Calculated properties

r2SCAN+rVV10 predicts that CaMg2Sb2 (space group P-3m1, #164) (temperature: 600 K) has a 50% thermal conductivity accumulation frequency of 48 cm^-1 and a 90% thermal conductivity accumulation frequency of 99 cm^-1.
HSE06 + SOC predicts that In0.9375Al0.0625As/In0.9375Al0.0625As0.625P0.375 on InAs0.5625P0.4375(001) has a conduction band offset (In0.9375Al0.0625As0.625P0.375 relative to In0.9375Al0.0625As) of 0.171 eV, a valence band offset (In0.9375Al0.0625As relative to In0.9375Al0.0625As0.625P0.375) of 0.174 eV, a calculated E_g(In0.9375Al0.0625As) of 0.447 eV and a calculated E_g(In0.9375Al0.0625As0.625P0.375) of 0.792 eV.
DFT-r2SCAN predicts that Au4AlSn (space group C2/m, #12) has a mean Bader effective charge Q_B of Au of -0.67 e, a mean Bader effective charge Q_B of Al of 1.88 e and a mean Bader effective charge Q_B of Sn of 0.79 e.
HSE06 + SOC gives n-type carriers in ordered Cd0.5Zn0.5Te (space group R3m, #160) a Seebeck coefficient (1e+18 cm⁻³ doping, 600 K) of -309 uV/K, a Seebeck coefficient (1e+19 cm⁻³ doping, 600 K) of -136 uV/K and a Seebeck coefficient (1e+20 cm⁻³ doping, 600 K) of -46 uV/K.
SCAN gives copper chromium disulfide (space group R3m, #160) a largest local spin magnetic moment μ_spin of 2.925 Bohr magnetons. Experiment gives it an ordered moment of 2.37 μB (for Cr, by neutron diffraction).
r2SCAN+rVV10 with HSE06 band edges predicts that N replacing Se in ordered GeTe0.5Se0.5 (space group Pm, #6) has an E(0/-) - E_VBM of 0.00 eV and an E_CBM - E(0/-) of 0.20 eV.
r2SCAN+U predicts that AgNi2F6 (space group P-1, #2) has a magnetic polarization J of 0.38 T.
DFT-r2SCAN gives Ca4InSi (space group C2/c, #15) a real permittivity ε′ at 633 nm of -6.6 and an ε_2 at 633 nm of 13.
DFT-r2SCAN predicts that ordered Sr0.5Ca0.5Pd2Sn (space group P-6m2, #187) has an EFG V_zz (Sr) of -7.05 ×10²¹ V/m², a strontium electric field gradient (EFG) asymmetry parameter of 0.00, a magnitude of C_Q(Sr) of 52.0 MHz, a max. NQR freq. (Sr) of 8.66 MHz, an EFG V_zz (Ca) of -2.54 ×10²¹ V/m² and a calcium electric field gradient (EFG) asymmetry parameter of 0.00.
DFT-r2SCAN gives In2BiSbSe4 (space group P2/m, #10) ((001)-plane biaxial strain: -1.6%) a lowest optical phonon frequency at Γ (imaginary shown as negative) of -38.39 cm^-1.
DFT-HSE06 predicts that Zn vacancy in CuZn2GaS4 (space group I-42m) (remark: further charges may be stable) has an E(-/2-) - E_VBM of 0.79 eV and an E_CBM - E(-/2-) of 1.84 eV.
DFT-r2SCAN predicts that La3Y5O12 (space group P1, #1) (remark: signs depend on the cell's orientation) has a second-harmonic generation coefficient d33 of 0.06 pm/V, a second-harmonic generation coefficient d31 of -0.02 pm/V, a second-harmonic generation coefficient d16 of -0.02 pm/V and a second-harmonic generation coefficient d32 of 0.02 pm/V.